DFT results

Task: estimate the r2SCAN+rVV10 result for C13H12F3N5 (P-1).
Answer: m_e* at 21° from b 3.4 m₀, electron effective mass along an axis tilted 17 degrees from [11−1] 5.1 m₀ and electron effective mass along an axis tilted 16 degrees from [101] 22 m₀

Q: What does r²SCAN give for Sr2InGe (P21/m)?
A: The unsigned quadrupole coupling constant (QCC) of Ge is 7.20 MHz and the Ge NQR frequency ν_NQR (highest line) is 1.12 MHz.

Task: estimate the r2SCAN+rVV10 result for BaS(100) [Fm-3m] deposited on ZrSiO4(110) [I41/amd].
Answer: work of separation W_sep 0.357 J/m2, shortest nearest-neighbor distance across the interface 2.84 angstrom and interface dipole potential step ΔV -0.280 eV

Q: What does r2SCAN+rVV10 with HSE06 band edges give for substitutional nickel on the beryllium site in K4BeP2 (R-3m) (under the most favorable growth conditions for the defect) (remark: further charges may be stable)?
A: The formation energy with the Fermi level at midgap is 0.27 eV.

Q: What does LDA give for VNbN2 (Pmm2)?
A: The density of states N(E) averaged over approximately E_F ± 0.2 eV is 0.141 states/eV per atom.

Task: estimate the r2SCAN+rVV10 result for Ba2Ag2Se3 (C2/m).
Answer: second-order elastic constant C44 14.5 GPa, second-order elastic constant C55 25.5 GPa, second-order elastic constant C66 19.0 GPa, second-order elastic constant C15 -2.6 GPa, second-order elastic constant C25 5.9 GPa and second-order elastic constant C35 -0.1 GPa

Q: What does r²SCAN give for Ca2MgMoO6 (P21/c)?
A: The rms displacement of Ca along the a axis at 298 K is 0.085 angstrom, the Ca rms displacement from equilibrium along b, ⟨u_b²⟩^(1/2), at 298 K is 0.082 angstrom, the r.m.s. amplitude of thermal vibration of Ca along the c-axis at T = 298 K is 0.086 angstrom, the rms displacement of Mg along the a axis at 298 K is 0.071 angstrom, the Mg rms displacement from equilibrium along b, ⟨u_b²⟩^(1/2), at 298 K is 0.069 angstrom and the r.m.s. amplitude of thermal vibration of Mg along the c-axis at T = 298 K is 0.067 angstrom.

Q: What does r²SCAN give for CaYPd4In2 (P-6m2)?
A: The 300 K lattice-scattering resistivity in the basal plane is 10.91 micro-ohm cm, the phonon-limited electrical resistivity ρ_c at 300 K is 25.28 micro-ohm cm, the electron-phonon coupling strength λ is 0.312 and the electron mean free path λ (300 K) is 9.712 nm.

Task: estimate the r2SCAN+rVV10 result for La6Sb5S (C2/m) (remark: metallic, and in good metals electrons carry most of the heat).
Answer: bulk-to-shear modulus ratio 1.73, speed of longitudinal sound waves 4.18 km/s, shear sound velocity 2.39 km/s, mean sound speed 2.65 km/s, Debye temperature 246 K and κ_min 0.48 W/(m·K)

Q: What does r²SCAN give for FeGeOSe (Pca21)?
A: The Weiss temperature θ_W is -493 K.

Task: estimate the r²SCAN result for Hf5Fe (C2/m) (ε = +1.5% along [001], all other strain components zero).
Answer: density of states N(E) averaged over approximately E_F ± 0.2 eV 0.967 states/eV per atom

Q: What does r²SCAN give for TiPtCu2 (Pm)?
A: The mean atomic volume is 13 Å^3/atom.

Q: What does r2SCAN+U give for Mn3Fe(PO4)4 (Pm)?
A: The bulk-to-shear modulus ratio is 1.32, the speed of longitudinal sound waves is 5.44 km/s, the shear sound velocity is 3.34 km/s, the mean sound speed is 3.69 km/s, the Debye temperature is 487 K and the κ_min is 1.3 W/(m·K).

Task: estimate the Boltzmann equation in r2SCAN result for CdGe2O5 (P-1).
Answer: relative coherence contribution to the lattice thermal conductivity at 300 K (BTE, r2SCAN) 12.12 %, ratio of maximum to minimum directional lattice thermal conductivity at 300 K from the Boltzmann transport equation with the r2SCAN functional 1.51, minimum over directions of the r2SCAN lattice thermal conductivity (LTC) at 300 K 3.24 W/(m·K), mean phonon Γ/ω at 300 K (r2SCAN BTE) 2.33 % and directionally averaged lattice thermal conductivity κ_L at 300 K from the r2SCAN phonon BTE 3.98 W/(m·K)

Task: estimate the r²SCAN result for monoclinic CuMnO2.
Answer: length of lattice vector a 5.595 angstrom, length of lattice vector b 2.872 angstrom, lattice parameter c 5.872 angstrom and unit cell parameter beta 103.89 degrees
Experimentally, it has a = 5.592, b = 2.883, c = 5.892 Å (on the paper's own axes).

Q: What does r²SCAN give for B2PAs (I-42d) (-4.5% [110] uniaxial strain) (remark: doubtful)?
A: The ε_∞ (isotropic average) is 9.142 and the long-wavelength index of refraction (isotropic average) is 3.024.

Q: What does r²SCAN give for CaS2 (I4/mcm)?
A: The energy above the ground-state hull is 66 meV atom⁻¹, the cohesion energy is 4.24 eV/atom and the ρ is 2.75 g cm⁻³.

Task: estimate the LDA result for MgCd3Te4 (Cm).
Answer: calculated smallest valence-to-conduction band gap at the same k-point 0.907 eV

Task: estimate the CHGNet 0.3.0 (machine-learned potential) result for TaMo4 (I4/m) (+2.4% biaxial strain in the (001) plane) (remark: without LO-TO splitting).
Answer: maximum zone-center phonon frequency (no LO-TO splitting) 136 cm-1

Q: What does HSE give for Rb3La3PuO8 (R-3m)?
A: The calculated E_gap is 3.1 eV.

Q: What does GGA-PBEsol give for Ta2Si (I4/mcm) (+1.2% biaxial strain in the (110) plane)?
A: The calculated E_gap is 0.0 eV.
In experiments on unstrained Ta2Si (I4/mcm), the band gap is 0 eV (metallic, no gap).

Q: What does HSE give for RbLiIrCl6 (P-31c)?
A: The maximum site-projected spin moment is 0.712 μB.

Task: estimate the r2SCAN+rVV10 result for ottemannite Sn2S3 (Pnma).
Answer: calculated E_gap 0.8 eV
When it is measured, the band gap is 1.09 eV.

Q: What does r2SCAN+D4 give for Y2Hg9Ge4F24 (P-1)?
A: The optical transmission window width above the lowest-energy plasmon is 3.62 eV, the T_vis (daylight, 10 nm thick film) is 75 %, the energy width of the hyperbolic regime is 1.19 eV, the chroma C* is 10, the lightness in CIE L*a*b* colour space is 74 and the color coordinate a* is -1.

Q: What does r2SCAN+rVV10 give for Sc3In2Se6 (C2/m)?
A: The shear modulus is 29.4 GPa, the Young modulus is 72.5 GPa, the lateral contraction ratio ν is 0.23, the ρ is 5.02 g cm⁻³, the hydrostatic bulk modulus is 45.0 GPa and the universal anisotropy is 0.43.

Q: What does r2SCAN+rVV10 give for K2AgNpCl8 (P2/m)?
A: The electron density-of-states effective mass is 2.9 m₀, the effective DOS N_c (T = 300 K) is 1.3e+20 per cm³, the energy of the next same-spin conduction band above the lowest conduction band is 1.31 eV, the energy of the opposite-spin conduction band minimum above the CBM is 1.90 eV, the effective mass (holes) is 9.8 m₀ and the valence-band density-of-states effective mass is 5.7 m₀.

Q: What does HSE give for interstitial Ag in amorphous SiO2 (mean over sites) (remark: this method missed its lab check; a learned potential made the glass; HSE06 spreads holes too much in silica)?
A: The vertical charge transition level above the VBM, charge 0 to -1 is 7.43 eV, the unrelaxed charge transition level, energy below E_CBM, 0 → -1 in the 0 geometry is 0.06 eV, the vertical charge transition level above the VBM, charge -1 to 0 is 4.64 eV and the unrelaxed charge transition level, energy below E_CBM, -1 → 0 in the -1 geometry is 2.86 eV.

Q: What does r²SCAN give for Au5GaSb (P4/mmm)?
A: The CIE 1976 lightness is 88, the a* value is 0.00, the CIELAB b* is 6 and the chroma C* is 6.

Task: estimate the GFN1-xTB (tight binding) result for NbWMoS6 (P3m1) (-1.5% [11-20] uniaxial strain) (remark: doubtful: it relaxed to a cell whose proportions differ from the given one's by over 8%).
Answer: density of states N(E) averaged over approximately E_F ± 0.2 eV 0.485 states/eV per atom, strain-induced change in total energy 1.674 meV atom⁻¹ and stress along the uniaxial loading direction (positive for tension) -2.298 GPa

Q: What does r²SCAN give for Lu (R-3m)?
A: The ρλ along the worst axis is 49.9 ×10⁻¹⁶ Ω m².

Task: estimate the r2SCAN+rVV10 result for Ba5As2O2 (Fmmm).
Answer: n(Ba 5p) per atom summed over filled states 5.9, VBM-referenced center of mass of the occupied Ba 5p partial DOS -12.96 eV, n(As 4s) per atom summed over filled states 1.8, VBM-referenced center of mass of the occupied As 4s partial DOS -8.82 eV, n(As 4p) per atom summed over filled states 4.8 and VBM-referenced center of mass of the occupied As 4p partial DOS -0.86 eV

Q: What does r²SCAN give for antifluorite Na2O?
A: The magnetic moment is 0.0 Bohr magnetons per atom.